formula	symmetry	case	lab value	theory	remark	result
CdAlCl4	P-1, no. 2	scheme: MBD-FI, parts: layers	-	HSE06+MBD-FI (on r2SCAN+D4's structures)	-	interlayer binding energy (HSE06+MBD-FI) 6.6 meV/Å²
NaLiNb2N4	R-3m	-	-	r2SCAN	-	ion-clamped dielectric constant 9.58; wavenumber of the lowest optical phonon at the Γ point -120 cm^-1; highest Γ-point phonon frequency including LO–TO splitting 671 cm^-1
LiYSiO4	P2_1/c, no. 14	-	-	r2SCAN	-	volume 12 Å³ per atom
AgAl3	Pm-3m	on the lattice of CuAl3	-	rev-vdW-DF2	-	near-Fermi-level density of states (DOS, window half-width ≈ 0.2 eV) 0.324 states/eV per atom
CaCoN	P4/nmm, no. 129	-	-	r2SCAN	-	density 4.31 g/cc; energy above the lowest-energy combination of other phases 273 meV/atom; E_coh 4.30 eV per atom; total DOS at the Fermi energy 0.28 per eV per atom
RhBi2	Pa-3	-	-	r2SCAN	-	heat of formation -0.1 eV per atom
GeSiC2	P-4m2, no. 115	uniaxial [001] strain of -1%	-	HSE06@PBE	-	calculated direct band gap 2.618 eV
α-MgH2	P42/mnm	-	-	HSE06	-	calculated band gap E_g 4.8 eV
CaNi4Zn2	P4_2/mnm, no. 136	H_i	-	r2SCAN	-	H binding energy (one added atom) 0.51 eV; effective volume of one added hydrogen atom 1.4 Å3; ΔM_tot of the cell on adding one H atom 0.00 Bohr magnetons
In2Ga3Al3N8	Pm, no. 6	-	-	PBEsol	doubtful: it includes the strain energy of another functional's geometry	heat of formation -0.9 eV per atom
RbTaO3	R3m, no. 160	-	RbTaO3 (C2/m): volume = 16.53 Å³/atom (diffraction)	r2SCAN	-	volume 13 Å³ per atom
LiTiTe2	P-3m1	-	-	r2SCAN+D4	-	net magnetic moment μ 0.2 Bohr magnetons per atom
NiAs-type PtSn	P63/mmc	-2.4% biaxial strain in the (0001) plane	-	CHGNet 0.3.0 (machine-learned potential)	doubtful: it relaxed to a cell whose proportions differ from the given one's by over 8%	energy difference ΔE with respect to the unstrained lattice 7.006 meV/atom; average in-plane normal stress (+ tensile, − compressive) -2.341 GPa
Ba2ZrRuO6	P4/mmm, no. 123	Ca_Ba, sublattice concentration 1/8	-	r2SCAN	-	near-Fermi-level density of states (DOS, window half-width ≈ 0.4 eV) 0.206 states/eV per atom; spin polarization around the Fermi energy -78.34 %; net μ_spin per cell 8.406 Bohr magnetons; maximum local spin moment 1.169 Bohr magnetons
Ga3BP4	P-43m, no. 215	-	-	PBEsol	-	bulk elastic modulus 99 GPa
K2ZnS2	Ibam, no. 72	-	-	r2SCAN	-	density 2.63 g/cc; energy above the lowest-energy combination of other phases -48 meV/atom; E_coh 3.09 eV per atom